Calculated properties

We ran r2SCAN on Sc3PdAl12 [P4/mmm] and found that its absorption of a small sphere in water (400 to 700 nm) is 11 μm²/μm³ and its absorption of a small sphere in water (700 to 1350 nm) is 3.4 μm²/μm³. When CaAs [#189] is calculated with r2SCAN+rVV10 shifted to the HSE06 gap, the refractive index at long wavelengths is 2.95, the electronic permittivity is 8.71, the refractive index at 589 nm is 3.76, the birefringence at long wavelengths is 1.063, the birefringence at 589 nm is 2.281 and the onset of direct absorption at 1 per μm is 1.98 eV. We ran r2SCAN+rVV10 on Li2SrThSe4 [#10] and found that its field gradient Vzz (Sr) is 2.32 ×10²¹ V/m², its field gradient's asymmetry (Sr) is 0.35, its quadrupole coupling size (Sr) is 17.1 MHz, its highest NQR line (Sr) is 2.82 MHz, its field gradient Vzz (Th) is -15.3 ×10²¹ V/m² and its field gradient's asymmetry (Th) is 0.73. When K2Y(CO3)(PO4) [#11] is calculated with r2SCAN+SOC, the valence spin splitting is 0.00 meV, the valence spin splitting coefficient α is 0.00 eV Å, the conduction spin splitting is 0.00 meV and the conduction spin splitting coefficient α is 0.00 eV Å. We ran r2SCAN on PbY3N2 [#194] and found that its shear modulus is 72 GPa and its Young's modulus is 177 GPa. When CsCuCm2S4 [#63] is calculated with r2SCAN+rVV10, the energy above hull is 0.0 meV/atom, the cohesive energy is 5.02 eV/atom, the density is 6.82 g/cm³, the net moment is 0.00 μB per formula unit and the formation energy with spin-orbit coupling is -1.814 eV/atom. We ran r2SCAN on Zn2PtO4 [#95] (at 600 kelvin) and found that its median free path (heat carriers) is 100 nm, its median speed (heat carriers) is 2.8 km/s and its median lifetime (heat carriers) is 31 ps. When silver chromium diselenide [#164] is calculated with r2SCAN, the Curie temperature is 167 K, the mean field temperature is 282 K, the Curie Weiss temperature is 282 K, the magnon bandwidth is 74 meV, the spin wave stiffness is 82 meV Å² and the exchange stiffness is 1.2 pJ/m. In experiments on AgCrSe2 (R3m), the Curie-Weiss temperature is 75 K (from the magnetic susceptibility, on a single crystal).